First-principles data

[DD-RSH-CAM with spin-orbit coupling] BiB3O6 in C2: calculated band gap = 6.3 eV; vs observed: band gap = 4.55 eV (single crystal)
[r²SCAN] tetragonal Sr₂PdAl₇ intermetallic in P4̄m2: calculated band gap = 0.0 eV